formula & space group & system & theory & Sommerfeld coefficient γ [mJ/(mol K²)] & measured \\
\hline
Co6BSn2 & P-62m & constrained to the Co6BGe2 lattice & PBEsol+DMFT & 66.213 & - \\
V2GaN & P63/mmc & - & PBEsol+DMFT & 8.496 & - \\
Pd2AuSn4 (0001) surface & R-3m & 9.2-Å-thick slab & PBEsol+DMFT & 8.911 & - \\
LaRuRh & Imma & - & PBEsol+DMFT & 6.183 & - \\
Nb2PtLi3 & Pmm2 & - & PBEsol+DMFT & 10.200 & - \\
C54 TiSi2 & - & under biaxial strain of -2.4% in the (001) plane & PBEsol+DMFT & 2.832 & TiSi2 (Fddd): Sommerfeld coefficient 3.36 mJ/(mol K²) (from 1.6 to 22 K, from the heat capacity, on a single crystal) \\
YCo2Si2 & I4/mmm & - & PBEsol+DMFT & 8.010 & - \\
Ni2AuCu & P4mm & - & PBEsol+DMFT & 30.072 & - \\
Ta2Co3Au2 & R-3m & - & PBEsol+DMFT & 18.480 & - \\
TaV2Ru & F-43m & - & PBEsol+DMFT & 7.092 & - \\
V2MoS5Te & P3m1 & - & PBEsol+DMFT & 40.149 & - \\
ordered Zr0.5Ti3.5AuAg & I4mm & under biaxial strain of +1.5% in the (001) plane & PBEsol+DMFT & 7.200 & - \\
Co5Al & P-62m & at p = 8 GPa & PBEsol+DMFT & 55.266 & - \\
Ta5Fe & P4/mmm & under biaxial strain of +1.2% in the (100) plane & PBEsol+DMFT & 15.600 & - \\
Zr2PdCu & P4/mmm & -1% uniaxial strain along [110] & PBEsol+DMFT & 11.464 & - \\
Hf3MnN & Cmcm & - & PBEsol+DMFT & 11.675 & - \\
Ti2FeIr2PdAl2 & P-4m2 & under biaxial strain of -1% in the (001) plane & PBEsol+DMFT & 16.144 & - \\
Ta4Cr2C3 & P3m1 & - & PBEsol+DMFT & 8.568 & - \\
Hf2CrMn & Fm-3m & under uniaxial strain of -3% in the [111] direction & PBEsol+DMFT & 43.20 & - \\
MgZrNi2 & Fm-3m & - & PBEsol+DMFT & 7.564 & - \\
HfFe2Al & Pm-3m & - & PBEsol+DMFT & 17.488 & - \\
La2TiZnAs2O2 & P-4m2 & under uniaxial strain of +0.75% in the [100] direction & PBEsol+DMFT & 13.288 & - \\
VCu2Ge & I4/mmm & - & PBEsol+DMFT & 14.668 & - \\
YZrCo2 & P4/mmm & - & PBEsol+DMFT & 14.948 & - \\
PdNi5 & P-62m & (10-10) surface, 7.5 Å film & PBEsol+DMFT & 146.88 & - \\
Hf2Ir2CoNiAl2 & P-4m2 & under uniaxial strain of +1% in the [100] direction & PBEsol+DMFT & 22.616 & - \\
HfB2 & - & film, in (10-11) orientation,, approximately 15 Å thick, with V on the outermost Hf sites & PBEsol+DMFT & 1.413 & - \\
NbRu3Si4 & R3 & constrained to the NbCo3Si4 lattice & PBEsol+DMFT & 10.456 & - \\
Pd7Pb & Fm-3m & on the lattice of Ag7Pb & PBEsol+DMFT & 21.864 & - \\
CaPd2Au4 & I4/mmm & - & PBEsol+DMFT & 5.313 & - \\
Co2PtAl3 & - & film, in (110) orientation,, thickness t ≈ 8 Å (ordered-cell indices) & PBEsol+DMFT & 20.112 & - \\
PdNi2In & I-4m2 & - & PBEsol+DMFT & 16.688 & - \\